{"formula": "a-Ge0.15Sb0.35Se0.5", "xc": "r²SCAN+rVV10", "remark": "a learned potential made the glass", "volumetric mass density [g cm⁻³]": 5.19}
{"formula": "Bi2Cu5B4O14", "sg": "P-1", "xc": "r2SCAN", "electron eff. mass (13° off the (100) normal) [m_e]": 11, "m_e* at 9° from [01−1] [m_e]": 14, "m_e* at 6° from [111] [m_e]": 34}
{"formula": "NbRu2RhAl2", "sg": "P4mm", "case": "(110) surface, 6.5 Å film", "xc": "GAM", "remark": "doubtful: it includes the strain energy of another functional's geometry", "γ_surf [J/m2]": 2.5}
{"formula": "Sr2MgRh4P3", "sg": "P-4m2", "xc": "r2SCAN", "ε_1 at 633 nm": 0.71, "ε_2 at 633 nm": 15}
{"formula": "(021) epsilon-Cu3Sn surface", "sg": "#59", "xc": "r2SCAN", "γ_surf [J/m2]": 0.9}
{"formula": "t-ZrO2(001)/ZrGeO4(001) heterostructure", "xc": "r²SCAN+rVV10 with HSE06 band edges", "E_v(ZrO2) - E_v(ZrGeO4) [eV]": 0.192, "E_c(ZrO2) - E_c(ZrGeO4) [eV]": 0.0621}
{"formula": "Ta3W4Cr", "sg": "P4/mmm", "case": "(110) surface, 11.1 Å film", "xc": "LDA", "electronic density of states near the Fermi level (within about 0.2 eV) [states/eV per atom]": 0.710}
{"formula": "wolframite-type ScTaO4", "case": "F atom occupying an O lattice site (F_O), on the 4g position, fractional coordinates 0.24, 0.12, 0.59", "xc": "HSE06", "luminescence band width at room temperature for capture of a hole by the defect with charge 0 [eV]": 0.73}
{"formula": "BaPdTlPb", "sg": "Cmc21", "xc": "r2SCAN", "absorptive part of the interband relative permittivity at 0.5 eV": 47, "absorptive part of the interband relative permittivity at 0.75 eV": 38, "absorptive part of the interband relative permittivity at 1 eV": 25, "absorptive part of the interband relative permittivity at 1.25 eV": 16, "absorptive part of the interband relative permittivity at 1.5 eV": 17, "absorptive part of the interband relative permittivity at 2 eV": 16}
{"formula": "mohite (Cu2SnS3)", "case": "(13-1) surface", "xc": "r²SCAN+rVV10", "γ_surf [J/m2]": 0.5}
{"formula": "Mn2SiO4", "sg": "#62", "xc": "r²SCAN+U", "shear modulus μ [GPa]": 53.0, "elastic modulus [GPa]": 140, "lateral contraction ratio ν": 0.32, "crystal density [g cm⁻³]": 4.12, "bulk modulus B [GPa]": 127, "universal anisotropy index A^U": 0.22, "experiment": "shear modulus = 54.6 GPa (olivine, single crystal, 298 K, Hill average of single-crystal constants, resonance), Poisson's ratio = 0.32 (single crystal, 295 K, Brillouin spectroscopy), density = 4.1 g/cm³ (293 K), bulk modulus = 128 GPa (298 K, isothermal)"}
{"formula": "Sc4FeIn3", "sg": "#123", "xc": "r2SCAN", "shear modulus μ [GPa]": 32.9, "elastic modulus [GPa]": 86.0, "lateral contraction ratio ν": 0.31, "crystal density [g cm⁻³]": 5.77, "bulk modulus B [GPa]": 74.1, "universal anisotropy index A^U": 1.4}
{"formula": "ErMn2Ge2", "sg": "#139", "xc": "r2SCAN", "electric field gradient V_zz at Mn [×10²¹ V/m²]": -0.22, "EFG asymmetry (Mn)": 0.06, "Mn NQCC (absolute value) [MHz]": 1.79, "highest zero-field quadrupole resonance frequency of the Mn nuclei [MHz]": 0.536, "electric field gradient V_zz at Ge [×10²¹ V/m²]": 8.65, "EFG asymmetry (Ge)": 0.00}
{"formula": "ordered GeTe0.875Se0.125", "sg": "#160", "xc": "r²SCAN+rVV10", "rms thermal displacement of Ge atoms parallel to c at 298 K [Å]": 0.118, "rms displacement of Ge perpendicular to c at 298 K [Å]": 0.118, "rms thermal displacement of Te atoms parallel to c at 298 K [Å]": 0.110, "rms displacement of Te perpendicular to c at 298 K [Å]": 0.100, "rms thermal displacement of Se atoms parallel to c at 298 K [Å]": 0.125, "rms displacement of Se perpendicular to c at 298 K [Å]": 0.111}
{"formula": "Na4Ce3PaSe8", "sg": "R-3m", "xc": "r²SCAN+rVV10", "plasma energy [eV]": 0.76, "r.m.s. Fermi speed [×10⁵ m/s]": 1.24, "product of electrical resistivity ρ and carrier mean free path λ [×10⁻¹⁶ Ω m²]": 122, "lowest plasma frequency ω_p [eV]": 0.73, "largest principal value of ω_p [eV]": 0.83, "ρλ product along the best axis [×10⁻¹⁶ Ω m²]": 122}
{"formula": "AgGaSiSe4", "sg": "#82", "xc": "r²SCAN+rVV10", "elastic constant C16 [GPa]": 0.8}